Simulation summary

Task: estimate the HSE06 result for the (101) surface of AgInTeSe (I212121) (ending in Ag over Se, from the bulk band edges).
Answer: surface electron affinity (EA) 4.73 eV

Task: estimate the BLYP result for In2NaI3 (Immm, orthorhombic).
Answer: mean atomic volume 45.1 A^3/atom

Q: What does r2SCAN shifted to the HSE06 gap+SOC give for LaPbNaBr6 (P-31c, trigonal)?
A: The refractive index n (λ → ∞) is 1.96, the high-frequency dielectric constant ε_∞ is 3.83, the refractive index at 589 nm is 2.03, the long-wavelength refractive-index anisotropy is 0.024, the birefringence value (Δn) at λ = 589 nm is 0.025 and the Abbe number V_d is 17.

Q: What does r²SCAN give for CrN (Immm, orthorhombic)?
A: The mean atomic volume is 8.9 A^3/atom.
In experiments on CrN (Fm-3m), the volume is 8.92 Å³/atom (diffraction).

Task: estimate the r²SCAN result for Ru2VSi (Fm-3m).
Answer: K_0 274 GPa

Task: estimate the r²SCAN result for ScIr2Si2 (I4/mmm).
Answer: K_0 201 GPa

Task: estimate the HSE06 result for ZnCd5S2Te4 (Cm, monoclinic) (+3% biaxial strain in the (001) plane, other dimensions held).
Answer: calculated energy band gap 1.22 eV

Task: estimate the r²SCAN result for Ba4Hf3TiO12 (Amm2) (remark: signs depend on the cell's orientation).
Answer: electrooptic constant r51 4.85 pm/V, electrooptic constant r33 3.51 pm/V, electrooptic constant r13 2.23 pm/V, electrooptic constant r42 1.72 pm/V and electrooptic constant r23 1.35 pm/V

Q: What does r²SCAN give for V2O5·3H2O (P1, triclinic)?
A: The modulus of rigidity (G) is 16 GPa and the modulus of elasticity is 41 GPa.

Q: What does Boltzmann equation in r2SCAN give for Ca6FeN5 (R3c) (remark: without scattering by electrons or spins; metallic, and in good metals electrons carry most of the heat; the lattice part leaves out scattering by electrons, so may be too high)?
A: The anisotropy factor κ_lat(max)/κ_lat(min) at T = 300 K from the BTE with the r2SCAN meta-GGA is 1.02, the minimum over directions of the lattice thermal conductivity κ_l at 300 K from r2SCAN Boltzmann transport is 1.57 W/mK and the average lattice thermal conductivity at 300 K from the Boltzmann transport equation with r2SCAN is 1.58 W/mK.

Task: estimate the rev-vdW-DF2 result for Th2AsI2 (R-3m, rhombohedral).
Answer: crystal density 7.85 g/cm3, energy above the convex hull of competing phases -28 meV per atom and N(E_F) 0.46 per eV per atom

Q: What does r²SCAN give for ZnIrCa2C (P4/mmm, tetragonal)?
A: The mean atomic volume is 19.9 A^3/atom.